Simulation summary

Calculations on trigonal Pt2Ni3Sn4 in P3m1, no. 156 with MACE-MPA-0 (machine-learned potential) yield a heat of formation of -0.37 eV atom⁻¹.
With r²SCAN, we obtain for L12 LaPb3 in Pm-3m an unscreened Drude ħω_p of 6.57 eV, a first (lowest) plasmon energy of 12.63 eV, a −ε1/ε2 at 633 nm of 0.77, an opaque-surface solar absorptance α_sol of 27 %, a luminous transmittance of a 10 nm thick film of 21 % and an interband ε2 averaged over 800–2500 nm of 43.
With r²SCAN, we obtain for tetragonal Mn2CuAu9 in P4/mmm, no. 123 a N(EF) including spin-orbit coupling of 0.36 per eV per atom.
With r²SCAN, we obtain for hexagonal MgRh6Ge3P in P-6m2, no. 187 a mean atoms-in-molecules (AIM) charge on Mg of 1.65 e, a mean atoms-in-molecules (AIM) charge on Rh of -0.38 e, a mean atoms-in-molecules (AIM) charge on Ge of 0.22 e and a mean atoms-in-molecules (AIM) charge on P of -0.04 e.
Calculations on clinopyroxene NaFeGe2O6 with r2SCAN+U yield a number of electrons in occupied 2p states per O atom of 5.1 and an occupied O 2p band center relative to the valence band maximum of -2.43 eV.
Calculations on the (100) surface of Pb4SnSSe4 in I4/m (19.1 Å film) with r²SCAN yield a surface electron affinity of 3.63 eV.
Calculations on orthorhombic Ba5Ir2O10 in C2221, no. 20 with HSE06 yield a theoretical lowest direct bandgap of 1.33 eV.
With r2SCAN+rVV10, we obtain for orthorhombic Mg2CdZn2Se5 in Imm2, no. 44 a heat of formation of -1.04 eV atom⁻¹.
Calculations on orthorhombic BaCd2As2 in Pnma, no. 62 (wavelength: 940, thickness: 600, diameter: 5, bias: 1.2, gap: HSE06, bands: hse06) with AMSET (on HSE06's bands) yield an electron mobility in the photodiode of 458.7 cm²/Vs and a hole drift mobility in the photodiode of 77.3 cm²/Vs.
Calculations on Fe5Co3 in R-3m with r²SCAN yield a ρλ along the worst axis of 13.4 ×10⁻¹⁶ Ω m² and a charge-current spin polarization Pj of 87 %.
Calculations on cubic La3Au3Sb4(211) surface in I-43d, no. 220 (top layer Au, then 2 Sb, from the bulk band edges) with r2SCAN+rVV10 yield a surface electron affinity of 4.37 eV.
With r²SCAN, we obtain for HfPdAu in I4mm a Hf-5d N(EF) per eV per Hf atom of 0.52, a Pd-4d N(EF) per eV per Pd atom of 0.098 and an Au-5d N(EF) per eV per Au atom of 0.039.
With r²SCAN, we obtain for O'3-NaNiO2 in C2/m (remark: the magnetic order is undecided) a magnetic moment per atom of 0.25 Bohr magnetons per atom.
With r²SCAN, we obtain for tetragonal Mn5Fe2Ni7 in P4/mmm, no. 123 (+3.6% (001) biaxial strain) an atomic volume of 12.7 A^3/atom.
With r²SCAN, we obtain for ZnF3 in R-3c (remark: without LO-TO splitting) a highest phonon wavenumber at q = 0 (without LO–TO splitting) of 516 cm^-1.
In experiments on SmSF (P4/nmm) at ambient pressure, the band gap is 2.53 eV (optical absorption edge). Calculations on tetragonal SmSF in P4/nmm, no. 129 (at 16 GPa) with HSE06 (remark: doubtful) yield a theoretical bandgap energy of 0.87 eV.
Calculations on tetragonal La2CuAu3Al4 in P-4m2, no. 115 with r²SCAN yield a La-5d N(EF) per eV per La atom of 1.07, a La-4f N(EF) per eV per La atom of 0.093, a Cu-3d N(EF) per eV per Cu atom of 0.14, an Au-5d N(EF) per eV per Au atom of 0.11 and an Al-3p N(EF) per eV per Al atom of 0.53.
With r2SCAN+rVV10, we obtain for NaU2Se6 in Immm a Vzz(Na) of 0.15 ×10²¹ V/m², an asymmetry parameter of the electric field gradient at Na of 0.94, an unsigned quadrupole coupling constant (QCC) of Na of 0.368 MHz and a frequency of the uppermost Na NQR line of 0.209 MHz.
With r²SCAN, we obtain for tetragonal Cr3N2 in I4/mmm, no. 139 an interband ε2 averaged over 800–2500 nm of 25.
With r²SCAN, we obtain for In5PAs2Sb2 in Imm2 a length of lattice vector a of 4.417 Å, a unit-cell parameter b of 22.06 Å, a unit-cell parameter c of 6.245 Å, a density of 5.449 g/cc and a ⟨dNN⟩ of 2.651 Å.
With r²SCAN, we obtain for Ti7Sn4 in R-3m a ρλ along the worst axis of 145 ×10⁻¹⁶ Ω m².
Calculations on a Mo-on-Bi antisite in monoclinic Cs5BiMo4O16 in C2/c, no. 15 with r2SCAN with HSE06 band edges yield an emission bandwidth at 300 K for hole capture by a center of charge 0 of 0.62 eV.
With rev-vdW-DF2, we obtain for trigonal Mo4S3SeTe4 in P3m1, no. 156 (-1.5% (0001) biaxial strain) an atomic volume of 21.1 A^3/atom.
With r²SCAN, we obtain for tetragonal LaCu2AlGe in P4/nmm, no. 129 an absorptive part of the interband relative permittivity at 3 eV of 12 and an absorptive part of the interband relative permittivity at 5 eV of 9.6.
Calculations on La2Au4Al3Si in P-4m2 with r²SCAN yield a N(EF) including spin-orbit coupling of 0.48 per eV per atom.
Calculations on HfRh2Ga in Immm with GGA-PBEsol yield a D(E) averaged from about 0.4 eV below to about 0.4 eV above EF of 0.288 states/eV per atom.
With r²SCAN, we obtain for tetragonal LaMg4Ga2 in P42/mnm, no. 136 a Vzz(La) of -0.86 ×10²¹ V/m², an asymmetry parameter of the electric field gradient at La of 0.95, an unsigned quadrupole coupling constant (QCC) of La of 4.29 MHz, a frequency of the uppermost La NQR line of 0.829 MHz, a Vzz(Mg) of 0.57 ×10²¹ V/m² and an asymmetry parameter of the electric field gradient at Mg of 0.56.
Calculations on PdAs2O6 in Pmna with r2SCAN shifted to the HSE06 gap yield a long-wavelength refractive index of 1.83, an optical dielectric constant of 3.36, a n(589 nm) of 1.87, a double refraction at long wavelengths of 0.111, a 589 nm birefringence of 0.127 and an Abbe value of 31.
In experiments on unstrained SiC (2H, P63mc), the band gap is 3.3 eV (indirect). Calculations on SiC in P3m1 (+2.25% shear strain between [11-20] and [0001]) with LDA yield a theoretical bandgap energy of 1.55 eV.
Calculations on triclinic Rb4Nb2Si8O23 in P-1, no. 2 with r²SCAN yield a C24 of -12.8 GPa, a C25 of 0.5 GPa, a C26 of -5.6 GPa, a C34 of 5.0 GPa, a C35 of 1.0 GPa and a C36 of 11.2 GPa.
Calculations on Pb4InTe5 in I4/mmm with r²SCAN yield a K0 of 42 GPa.
Calculations on orthorhombic Pt3Sb2 in Ibam, no. 72 with r2SCAN+rVV10 yield a magnetic moment per atom of 0.00 Bohr magnetons per atom.